{"formula": "In₂GaAsSb₂", "sg": "I4̄m2", "xc": "PET-OMat-S (machine-learned potential)", "lowest zone-centre optic mode frequency (negative when imaginary) [cm^-1]": 43.42}
{"formula": "ordered CaGe₀.₅Si₀.₅N₂", "sg": "Cm", "xc": "r2SCANh", "computed minimum direct band gap [eV]": 3.53, "ρ_calc [g/cm³]": 3.94}
{"formula": "ordered HfTa₁.₅Nb₀.₅N₃", "sg": "P6̄m2", "case": "neutral antisite tantalum on the hafnium sublattice, 48 atoms per supercell, pure elements as reference", "xc": "PET-OMat-S (machine-learned potential)", "energy of formation [eV]": 1.37}
{"formula": "HgTiTe₂", "sg": "P6₃/mmc", "case": "(0001)-oriented surface, a different cut", "xc": "DFT (r2SCAN)", "work function φ [eV]": 5.03}
{"formula": "ZrC (zirconium monocarbide)", "sg": "Fm3̄m", "xc": "a learned potential, quasi-harmonic to first order, on a structure that the potential relaxed and DFT didn't", "orientationally averaged coefficient of linear thermal expansion α at 300 K from a machine-learned interatomic potential [×10⁻⁶ K⁻¹]": 5.3, "average coefficient of linear thermal expansion between 300 and 1000 K from a machine-learned interatomic potential [×10⁻⁶ K⁻¹]": 6.3, "average Grüneisen parameter at 300 K from a machine-learning potential": 1.55, "α_V K_T (300 K, ML potential) [MPa/K]": 3.70, "α_a(300 K) from a machine-learned interatomic potential [×10⁻⁶ K⁻¹]": 5.3, "coefficient of thermal expansion in the b direction at 300 K calculated with a machine learning interatomic potential [×10⁻⁶ K⁻¹]": 5.3, "expt.": "linear thermal expansion coefficient 6.73 10⁻⁶/K (293 to 1373 K), linear thermal expansion coefficient 6.66 10⁻⁶/K (ceramic, 298 to 1073 K, hot-pressed or sintered)"}
{"formula": "SrMg₆Si₄", "sg": "R3̄c", "xc": "DFT (r2SCAN)", "width of the photon-energy range with indefinite permittivity [eV]": 0.00, "CIELAB chroma C*_ab": 1, "CIE 1976 lightness (L*)": 80, "a* value": 0.00, "CIELAB yellow-blue coordinate b*": -1, "lowest plasma energy E_p over electric-field directions [eV]": 2.25}
{"formula": "CsCl-type rhodium aluminide", "xc": "DFT-PBEsol", "G_VRH [GPa]": 100.3, "Young's modulus E in the Hill approximation [GPa]": 260.2, "elastic stiffness coefficient c11 [GPa]": 315.3, "elastic stiffness coefficient c12 [GPa]": 162.3, "elastic stiffness coefficient c44 [GPa]": 120.3, "polycrystalline Poisson's ratio ν (Hill average)": 0.297}
{"formula": "Fe₂NbVO₆", "sg": "R3", "xc": "DFT (r2SCAN)", "energy advantage of parallel spin alignment over the best alternative arrangement [meV per magnetic atom]": -121}
{"formula": "Li₂FeSiO₄ (lithium iron silicate)", "sg": "P2₁/m", "xc": "r2SCAN+U", "computed minimum direct band gap [eV]": 3.23}
{"formula": "KLiO", "sg": "Cmce", "xc": "DFT (r2SCAN)", "enthalpy of formation [eV per atom]": -1.37}
{"formula": "Tl₂ZrSnS₄", "sg": "C2/c", "xc": "r2SCAN+rVV10", "ρ_calc [g/cm³]": 6.25, "E_compound − E_competing phases [meV atom⁻¹]": 5, "cohesive energy [eV per atom]": 4.32}
{"formula": "LiAgAl2S4", "sg": "I-4", "xc": "DFT (r2SCAN)", "mean atomic volume [Å^3/atom]": 20.5}
{"formula": "MgCu2-type BaPd₂", "case": "(331)-oriented surface", "xc": "DFT-PBE", "surface energy per unit area [J m-2]": 0.80}
{"formula": "cristobalite-type BPO4", "sg": "I-4", "xc": "DFT-PBEsol", "mean atomic volume [Å^3/atom]": 10.7, "expt.": "volume 10.38 Å³/atom (diffraction)"}
{"formula": "AgHgSBr", "sg": "Pmma", "xc": "hybrid DFT (HSE06)", "computed electronic band gap [eV]": 2.42}
{"formula": "antifluorite sodium selenide", "case": "P = 3 GPa", "xc": "PET-OMat-S (machine-learned potential)", "orientation-averaged phonon thermal conductivity at 300 K [W/m·K]": 6.623, "average lattice thermal conductivity of the isotopically pure crystal at 300 K [W/m·K]": 6.721}